r2SCAN+rVV10 gives Rb6IBr5 (space group C2/m, no. 12) an isochoric heat capacity (50 K) of 211 J/(mol K), an isochoric heat capacity (100 K) of 272 J/(mol K), an isochoric heat capacity (200 K) of 292 J/(mol K), an isochoric heat capacity (298 K) of 296 J/(mol K), an isochoric heat capacity (600 K) of 299 J/(mol K) and an isochoric heat capacity (1000 K) of 299 J/(mol K).
r2SCAN+rVV10 gives VOF3 (space group P21/c, no. 14) an isochoric heat capacity (50 K) of 21.0 J/(mol K), an isochoric heat capacity (100 K) of 46.5 J/(mol K), an isochoric heat capacity (200 K) of 78.5 J/(mol K), an isochoric heat capacity (298 K) of 94.5 J/(mol K), an isochoric heat capacity (600 K) of 114.0 J/(mol K) and an isochoric heat capacity (1000 K) of 120.5 J/(mol K).
r2SCAN predicts that ThMg2 (space group Fd-3m) has an energy above hull of 4 meV/atom, a cohesive energy of 3.12 eV/atom, a states at Fermi level of 0.84 per eV per atom, an unenhanced Sommerfeld coefficient of 5.94 mJ/(mol K²), a density of 5.95 g/cm³ and a formation energy with spin-orbit coupling of -0.008 eV/atom. Measurements on ThMg2 (phase not stated) find a formation enthalpy of -7.5 kcal/mol (298 K).
r2SCAN gives La5Sn4 (space group C2/m) an energy above hull of 66 meV/atom, a cohesive energy of 4.50 eV/atom, a states at Fermi level of 0.58 per eV per atom, an unenhanced Sommerfeld coefficient of 12.33 mJ/(mol K²), a density of 6.54 g/cm³ and a formation energy with spin-orbit coupling of -0.866 eV/atom.
r2SCAN gives Li7Nb12O24 (space group P-1, no. 2) an energy above hull of 75 meV/atom, a cohesive energy of 6.23 eV/atom, a states at Fermi level of 0.14 per eV per atom, an unenhanced Sommerfeld coefficient of 14.6 mJ/(mol K²) and a density of 5.49 g/cm³.
r2SCAN gives LaYS3 (space group P21/m) a vibrational entropy (50 K) of 14.5 J/(mol K), a vibrational entropy (100 K) of 49.5 J/(mol K), a vibrational entropy (200 K) of 113.0 J/(mol K), a vibrational entropy (298 K) of 157.5 J/(mol K), a vibrational entropy (600 K) of 241.5 J/(mol K) and a vibrational entropy (1000 K) of 304.5 J/(mol K).
r2SCAN predicts that PrRhGe (space group Pnma, no. 62) has an energy above hull of 28 meV/atom, a states at Fermi level of 0.68 per eV per atom, an unenhanced Sommerfeld coefficient of 4.77 mJ/(mol K²) and a density of 8.62 g/cm³.
PBEsol+DMFT gives FeNi3S4 (space group P-43m, no. 215) (+1% biaxial strain parallel to (001)) an electronic heat capacity coefficient γ of 27.400 mJ/(mol K²).
PBEsol+DMFT predicts that Ti2SSe2Te (space group P3m1, no. 156) has an electronic heat capacity coefficient γ of 4.902 mJ/(mol K²).
r2SCAN predicts that La2Au4Ga3Al (space group P-4m2) has an energy above hull of 3 meV/atom, a cohesive energy of 4.15 eV/atom, a states at Fermi level of 0.53 per eV per atom, an unenhanced Sommerfeld coefficient of 12.6 mJ/(mol K²), a density of 10.39 g/cm³ and a formation energy with spin-orbit coupling of -0.807 eV/atom.
PBEsol+DMFT predicts that Ru7Co (space group Fm-3m) has an electronic heat capacity coefficient γ of 24.880 mJ/(mol K²).
r2SCAN gives Zr5Mn4Zn (space group P4/mmm, no. 123) an energy above hull of 105 meV/atom, a cohesive energy of 4.35 eV/atom, a states at Fermi level of 0.63 per eV per atom, an unenhanced Sommerfeld coefficient of 14.9 mJ/(mol K²) and a density of 6.53 g/cm³.
r2SCAN gives Ba3Ag2In (space group Cmmm, no. 65) an energy above hull of 38 meV/atom, a cohesive energy of 2.71 eV/atom, a states at Fermi level of 0.63 per eV per atom, an unenhanced Sommerfeld coefficient of 8.94 mJ/(mol K²) and a density of 5.76 g/cm³.
r2SCAN predicts that Hf2Cu2Sn (space group Cmmm, no. 65) has an energy above hull of 52 meV/atom, a cohesive energy of 5.02 eV/atom, a states at Fermi level of 0.72 per eV per atom, an unenhanced Sommerfeld coefficient of 8.50 mJ/(mol K²), a density of 11.42 g/cm³ and a formation energy with spin-orbit coupling of -0.262 eV/atom.
PBEsol+DMFT gives LaNiO3 (space group Imma) (-4.5% biaxial strain in the (001) plane) an electronic heat capacity coefficient γ of 7.530 mJ/(mol K²). In experiments on LaNiO3 (R-3c), the Sommerfeld coefficient is 11.7 mJ/(mol K²) (on a single crystal).
r2SCAN predicts that Pd6Ag2P (space group Fm-3m, no. 225) has an energy above hull of 7 meV/atom, a cohesive energy of 4.02 eV/atom, a states at Fermi level of 0.35 per eV per atom, an unenhanced Sommerfeld coefficient of 7.38 mJ/(mol K²) and a density of 10.24 g/cm³.
PBEsol gives LaZrB4 (space group P6/mmm) a lowest optical phonon at the zone centre (negative if imaginary) of 146.5 cm⁻¹, a mean linear thermal expansion coefficient at 300 K of 5.458 10⁻⁶/K, a thermal expansion coefficient across the c axis at 300 K of 5.015 10⁻⁶/K, a thermal expansion coefficient along the c axis at 300 K of 6.345 10⁻⁶/K, a mean Grüneisen parameter at 300 K of 1.201 and a heat capacity at constant pressure at 300 K of 105.30 J/(mol K).
r2SCAN+rVV10 predicts that Cs4RuO4 (space group C2/m, no. 12) has an isochoric heat capacity (50 K) of 92.7 J/(mol K), an isochoric heat capacity (100 K) of 141.3 J/(mol K), an isochoric heat capacity (200 K) of 180.9 J/(mol K), an isochoric heat capacity (298 K) of 198.9 J/(mol K), an isochoric heat capacity (600 K) of 216.9 J/(mol K) and an isochoric heat capacity (1000 K) of 221.4 J/(mol K).
r2SCAN gives LaFeCuSi2 (space group I-4m2) an energy above hull of 51 meV/atom, a cohesive energy of 4.90 eV/atom, a states at Fermi level of 0.46 per eV per atom, an unenhanced Sommerfeld coefficient of 5.45 mJ/(mol K²) and a density of 6.09 g/cm³.
r2SCAN gives Mn4ZnC2P (space group P-6m2) an energy above hull of 123 meV/atom, a cohesive energy of 4.26 eV/atom, a states at Fermi level of 0.19 per eV per atom, an unenhanced Sommerfeld coefficient of 3.52 mJ/(mol K²) and a density of 6.43 g/cm³.
r2SCAN predicts that Ag5HgSbO6 (space group P-31c, no. 163) has an energy above hull of 0.0 meV/atom, a cohesive energy of 3.24 eV/atom, a states at Fermi level of 0.03 per eV per atom, an unenhanced Sommerfeld coefficient of 0.9 mJ/(mol K²), a density of 8.44 g/cm³ and a formation energy with spin-orbit coupling of -0.589 eV/atom.
r2SCAN predicts that Ba3PdIn (space group C2/m, no. 12) has an energy above hull of 78 meV/atom, a cohesive energy of 2.95 eV/atom, a states at Fermi level of 0.57 per eV per atom, an unenhanced Sommerfeld coefficient of 6.75 mJ/(mol K²) and a density of 5.11 g/cm³.
r2SCAN gives CuGa2Se4 (space group P-42m, no. 111) an energy above hull of 38 meV/atom, a cohesive energy of 3.35 eV/atom, a states at Fermi level of 0.58 per eV per atom, an unenhanced Sommerfeld coefficient of 9.59 mJ/(mol K²) and a density of 5.26 g/cm³.
r2SCAN gives HfPd2Pt (space group I4/mmm, no. 139) an energy above hull of 77 meV/atom, a cohesive energy of 5.97 eV/atom, a states at Fermi level of 0.33 per eV per atom, an unenhanced Sommerfeld coefficient of 3.16 mJ/(mol K²), a density of 15.21 g/cm³ and a formation energy with spin-orbit coupling of -0.892 eV/atom.
PBEsol+DMFT gives AlCo2Ga (space group Fm-3m, no. 225) an electronic heat capacity coefficient γ of 5.408 mJ/(mol K²).
r2SCAN gives PdPt15Cu4 (space group P4/mmm, no. 123) an energy above hull of 0.0 meV/atom, a cohesive energy of 5.36 eV/atom, a states at Fermi level of 0.85 per eV per atom, an unenhanced Sommerfeld coefficient of 40.0 mJ/(mol K²), a density of 18.73 g/cm³ and a formation energy with spin-orbit coupling of -0.106 eV/atom.
PET-OMAD-S (machine-learned potential) gives ZrPd2Cd (space group Fm-3m, no. 225) a lowest optical phonon at the zone centre (negative if imaginary) of 102.2 cm⁻¹, a mean linear thermal expansion coefficient at 300 K of 12.83 10⁻⁶/K, a mean Grüneisen parameter at 300 K of 2.381, a heat capacity at constant pressure at 300 K of 99.28 J/(mol K) and an entropy at 298.15 K of 162.16 J/(mol K).
r2SCAN predicts that Ca2AuSi2 (space group C2/m, no. 12) has an energy above hull of 18 meV/atom, a cohesive energy of 4.07 eV/atom, a states at Fermi level of 0.32 per eV per atom, an unenhanced Sommerfeld coefficient of 3.80 mJ/(mol K²), a density of 4.96 g/cm³ and a formation energy with spin-orbit coupling of -0.701 eV/atom.
r2SCAN+U predicts that VO2(B) (VO2) (space group C2/m, no. 12) has an energy above hull of 8 meV/atom, a states at Fermi level of 0.25 per eV per atom, an unenhanced Sommerfeld coefficient of 1.77 mJ/(mol K²) and a density of 4.03 g/cm³. Experiment gives it a density of 4.05 g/cm³ (VO2(B)).
r2SCAN predicts that Y3FeGe3 (space group C2/m, no. 12) has an energy above hull of 38 meV/atom, a cohesive energy of 4.89 eV/atom, a states at Fermi level of 0.42 per eV per atom, an unenhanced Sommerfeld coefficient of 6.86 mJ/(mol K²) and a density of 6.07 g/cm³.
r2SCAN gives La2PdIn (space group P4/mmm, no. 123) an energy above hull of 68 meV/atom, a cohesive energy of 4.28 eV/atom, a states at Fermi level of 0.76 per eV per atom, an unenhanced Sommerfeld coefficient of 7.16 mJ/(mol K²) and a density of 7.47 g/cm³.
a learned potential, harmonic, on a structure that the potential relaxed and DFT didn't predicts that Sm4Ni2HfTiO12 (space group P21/m, no. 11) has a ratio of the lowest phonon gap's upper edge to its lower (1 if there is no gap) by a learned potential of 1, a zero-point energy by a learned potential of 59.6 meV per atom and a vibrational entropy at 298 K by a learned potential of 432 J/(mol K).